orthorhombic In₄LaPd₂ in Pnma, No. 62; r²SCAN; Fermi-level DOS projected onto La 5d orbitals (per eV per La atom): 0.56; Fermi-level DOS projected onto La 4f orbitals (per eV per La atom): 0.096; Fermi-level DOS projected onto Pd 4d orbitals (per eV per Pd atom): 0.16; Fermi-level DOS projected onto In 5s orbitals (per eV per In atom): 0.058; Fermi-level DOS projected onto In 5p orbitals (per eV per In atom): 0.31
monoclinic Ag₂IrSc₈ in C2/m, No. 12; r²SCAN; worst-axis resistivity scaling figure of merit ρ_0 × λ: 62.9 ×10⁻¹⁶ Ω m²; spin polarization P of the electric current: 44 %
tetragonal Cs₃F₇Rh in P4/mbm, No. 127; r²SCAN; electric field gradient V_zz at Rh: -24.1 ×10²¹ V/m²; EFG asymmetry (Rh): 0.02
SrSi2 in P4332, electrons; r2SCAN + SOC (remark: The undoped crystal's own electrons and holes change the coefficient by 10 μV/K or more up to 10²⁰ per cm³ at 300 K, up to 10²¹ at 600 K and up to 10²¹ at 900 K, and the second set's often at heavier doping and lower temperature too. Those values, of which some even have their sign reversed, hang on the overlap, and on giving electrons and holes the same relaxation time. r2SCAN can close a real gap. HSE06 gives these bands a gap of 0.05 eV); thermopower S with 1e+18 carriers/cm³ at 900 K: 62 μV/K; thermopower S with 1e+19 carriers/cm³ at 900 K: 61 μV/K; thermopower S with 1e+20 carriers/cm³ at 900 K: 49 μV/K; thermopower S with 1e+21 carriers/cm³ at 900 K: -54 μV/K
hexagonal Rh₃Sm₇ in P6₃mc, No. 186; r²SCAN; density of states at the Fermi level: 0.90 per eV per atom
chalcopyrite AgInSe2 in I-42d, -4.5% uniaxial strain along [110]; HSE06; wavenumber of the lowest-lying optical phonon at the Brillouin zone centre (negative if imaginary): 28.94 cm^-1
RbTmO2 in R-3m; r²SCAN; Frohlich constant for electrons: 2.57; e⁻ polaron binding energy: 157 meV; electron-polaron mass m_pol: 0.99 m_0; effective LO phonon energy ħω_LO: 59 meV
cubic CoGaNiZn in F-43m, No. 216; r²SCAN; bare intraband plasma frequency ħω_p: 4.89 eV; lowest plasmon energy ħω_pl: 14.84 eV; −ε_1/ε_2 at 633 nm: 0.44; solar absorptance α_s (opaque): 42 %; daylight transmission at 10 nm thickness: 31 %; mean interband ε″ (800–2500 nm): 23
monoclinic Au₄Ba₂InMgZn₄ in C2/m, No. 12; HISS; calculated E_g: 0.00 eV
hexagonal AgS₇SiY₃ in P6₃, No. 173; r²SCAN; root mean square atomic displacement (S, ∥ c, 298 K): 0.089 Å; rms vibrational amplitude of sulfur in a direction perpendicular to c at 298 K: 0.090 Å
gamma-trigermanium tetranitride in Fd-3m, No. 227, oxygen dopant on a nitrogen site (O_{N}), in equilibrium with the phases into which the crystal would decompose; r2SCAN with HSE06 band edges (remark: further charges may be stable); formation energy at the VBM for charge state +1: -1.46 eV; formation energy at the VBM for charge state -1: 5.34 eV
orthorhombic BaNd₂O₁₀Ti₃ in Cmcm, No. 63; r²SCAN; mean Ba Bader volume: 25.0 Å3; mean Nd Bader volume: 15.7 Å3; mean Ti Bader volume: 6.9 Å3; mean O Bader volume: 13.3 Å3
triclinic Co₃FeIn₄Ti₈ in P1, No. 1, at 12 GPa; optB88-vdW; average DOS within approximately ±0.4 eV of the Fermi level: 0.909 states/eV per atom
AgZn2InTe4 in I-42m; r2SCAN, harmonic; RMS displacement of In along one axis at 298 K (r2SCAN): 0.1217 Å
C9H7BrO2 in P1; r2SCAN+rVV10; cell volume per atom: 9.9 Å^3/atom [experiment: volume = 10.38 Å³/atom (100 K, diffraction)]
rhombohedral AuBaGaPd in R3m, No. 160, on the lattice of BaPdCuGa; TPSS; average DOS within approximately ±0.2 eV of the Fermi level: 0.546 states/eV per atom; Fermi velocity averaged over the Fermi surface: 5.713 10⁵ m/s
cubic RhRu₇ in Fm-3m, No. 225; GFN1-xTB (tight binding); cell volume per atom: 14.1 Å^3/atom
orthorhombic germanium diphosphide in Pbam, No. 55, sulfur dopant on a phosphorus site (S_{P}), site 4g at 0.16 0.3 0, in the growth that favours it most; r2SCAN+rVV10 with HSE06 band edges; formation energy ΔE_f with the Fermi level at the center of the bandgap: 0.67 eV
tetragonal Bi₂Pd₂Sr in P4/nmm, No. 129; r2SCAN+rVV10; hyperbolic window width: 0.00 eV; mean interband ε″ (800–2500 nm): 35
tetragonal PdPtTi₂ in P4/mmm, No. 123; PBEsol; room-temperature resistivity: 17.5 micro-ohm cm
cubic Ba₂IrO₆Pa in Fm-3m, No. 225; r2SCAN shifted to the HSE06 gap; threshold energy for direct absorption of 10 per micrometer: 3.86 eV; direct-transition absorption coefficient α(589 nm): 0.00 per μm; ideal PCE at 0.5 μm absorber thickness (direct transitions only): 1.3 %
orthorhombic Lu₂S₂Te in Immm, No. 71; r2SCAN+SOC; cell volume per atom: 28.1 Å^3/atom
monoclinic ErKP₂S₇ in P2₁/c, No. 14; r²SCAN; electron occupation of the 3p subshell per potassium atom: 6.0; centroid of the occupied K 3p PDOS (E_VBM = 0): -12.89 eV; electron occupation of the 5d subshell per erbium atom: 1.8; electron occupation of the 3p subshell per phosphorus atom: 2.8; electron occupation of the 3p subshell per sulfur atom: 4.6; centroid of the occupied S 3p PDOS (E_VBM = 0): -2.16 eV
NbSi in P213, (001) surface, 7.5 Å film; HSE12s+SOC; calculated E_g: 0.00 eV